With r2SCAN, we obtain for intermetallic FeNi3Pt4 (I4/mmm) an energy of formation of -0.22 eV per atom.
With PBEsol, we obtain for the barium magnesium telluride Ba4MgTe5 (I4/mmm) an energy of formation of -1.51 eV per atom.
Measurements on YZn2 (Imma) find a formation enthalpy of -143.8 kJ/mol (powder, 298 K, zinc vapour pressure by dew point). With HSE06, we obtain for intermetallic YZn2 (Imma) an energy of formation of -0.43 eV per atom.
With HSE06, we obtain for Hg2AlBiO6 (R3) an energy of formation of -1.07 eV per atom.
With r2SCAN, we obtain for intermetallic MnAu8Al2 (P-1) an energy of formation of -0.24 eV per atom.
Calculations on intermetallic Ca4PdAg2 (R-3m) with r2SCAN yield an energy of formation of -0.34 eV per atom.
In experiments on LaAs (NaCl structure, Fm-3m), the formation enthalpy is -73 kcal/mol. Calculations on B2 LaAs with MACE-MPA-0 (machine-learned potential) yield an energy of formation of -1.23 eV per atom.
Calculations on intermetallic SrCu (P6_3/mmc) with LAK (remark: doubtful: it includes the strain energy of another functional's geometry) yield an energy of formation of -0.06 eV per atom.
With r2SCAN+rVV10, we obtain for intermetallic Pt2Au3 (R-3m) an energy of formation of 0.02 eV per atom.
Calculations on SrCaNI (P-3m1) with PBEsol yield an energy of formation of -1.29 eV per atom.
With r2SCAN, we obtain for the barium osmium oxide Ba3OsO6 (P-1) an energy of formation of -2.37 eV per atom.
Calculations on the zinc tin telluride Zn2Sn3Te5 (R3m) with HSE06+D3 yield an energy of formation of -0.36 eV per atom.